Calculated properties

| compound | space group | system | functional | remark | result | experimental value |
|---|---|---|---|---|---|---|
| SrTaGe3 | P63/mmc | - | r2SCAN meta-GGA | - | ħω_p (intraband, unscreened) 3.22 eV; lowest unscreened intraband plasma energy over electric-field directions 2.84 eV; lowest bulk plasmon energy 15.55 eV; solar absorptance αs (opaque) 48 %; luminous transmittance of a 10 nm thick film 23 %; spectral extent of optical hyperbolicity 0.00 eV | - |
| Sm3NpN4 | P2/c | - | r2SCAN meta-GGA | - | density of states at the Fermi energy 0.28 per eV per atom | - |
| Cs3ErS3 | C2/m, no. 12 | - | PBEsol, with HSE06's band energies | - | acoustic-phonon contribution to the hole resistivity, to the nearest 5% 0.00 %; momentum relaxation time τm for holes 2 fs; μp along the axis of maximum hole mobility, from full matrix elements 1 cm²/Vs; absolute value of the Seebeck coefficient S at p = 10¹⁸ cm⁻³ (p-type, same model) 660 μV/K; valence-band DOS mass m*_DOS based on HSE06 band energies 4.82 mₑ; hole mobility weighted by the density-of-states effective mass to the power 3/2 8 cm²/Vs | - |
| SrLaPSe | R3m, no. 160 | - | r2SCAN meta-GGA | - | direction-averaged hole mass mh (harmonic mean) 0.702 mₑ | - |
| Sb4BNAs4 | I-4, no. 82 | - | DFT (PBEsol) | - | mean density of states in a window of roughly ±0.2 eV centred on EF 0.060 states/eV per atom; isotropic shear modulus μ (Hill approximation) 22.85 GPa; modulus of elasticity (Hill average) 60.33 GPa; C11 79.35 GPa; C12 34.19 GPa; C13 42.48 GPa | - |
| NiSnTeO6 | P-31c, no. 163 | - | r2SCAN+U | - | ΘCW -3.6 K | - |
| RbSm3F10 | Fm-3m, no. 225 | - | HSE06 hybrid DFT | 4f levels left out | theoretical lowest direct bandgap 9.00 eV | - |
| Gd(SO4)F (gadolinium fluoride sulfate) | Pnma, no. 62 | - | r2SCAN meta-GGA | - | S–O nearest-neighbor distance 1.45 Å; Gd–F nearest-neighbor distance 2.23 Å | - |
| Cu3Au-type NbIr3 | - | uniaxially strained by +1% along [110] | OFR2 | - | volume 15 Å3/atom | unstrained NbIr3 (Pm-3m): volume = 14.72 Å³/atom (diffraction) |
| Mg(HSeO3)2 (magnesium hydrogen selenite) | P2_1/c, no. 14 | - | r2SCAN meta-GGA | - | E_above_hull 0.0 meV/atom; E_coh 3.91 eV atom⁻¹; ρ_calc 3.51 g/cm³ | - |
| BaMnSi3O9 | P-6c2 | - | r2SCAN+U | - | volume 13 Å3/atom | - |
| W3Al2GeSi3 | C2 | (130) surface | r2SCAN meta-GGA | - | surface energy γ 2.3 J/m^2 | - |
| La5In2Se2 | Cmce | - | r2SCAN+rVV10 | - | indium electric field gradient (Vzz) 6.30 ×10²¹ V/m²; In-site field-gradient asymmetry parameter 0.25; abs(CQ) for In 118 MHz; highest ν_NQR(In) 19.5 MHz; selenium electric field gradient (Vzz) 3.77 ×10²¹ V/m²; Se-site field-gradient asymmetry parameter 0.84 | - |
| La3ZnGa3 | C2/m, no. 12 | - | r2SCAN meta-GGA | - | spontaneous magnetization 0.025 T; electron spin polarisation at εF 37 % | - |
| amorphous SiO2/HfO2 with a mixed-oxide dipole layer (75% Na, 25% Ba) | - | - | r2SCAN meta-GGA | a learned potential made the glass | gate threshold voltage shift -1.51 V; thickness increment Δt 2.00 Å; energy per cation relative to the crystalline oxide -1.28 eV | - |
| Nb5Sn | Cmmm, no. 65 | - | r2SCAN meta-GGA | - | imaginary dielectric function ε2 (interband only) at 3 eV 20; imaginary dielectric function ε2 (interband only) at 5 eV 14 | - |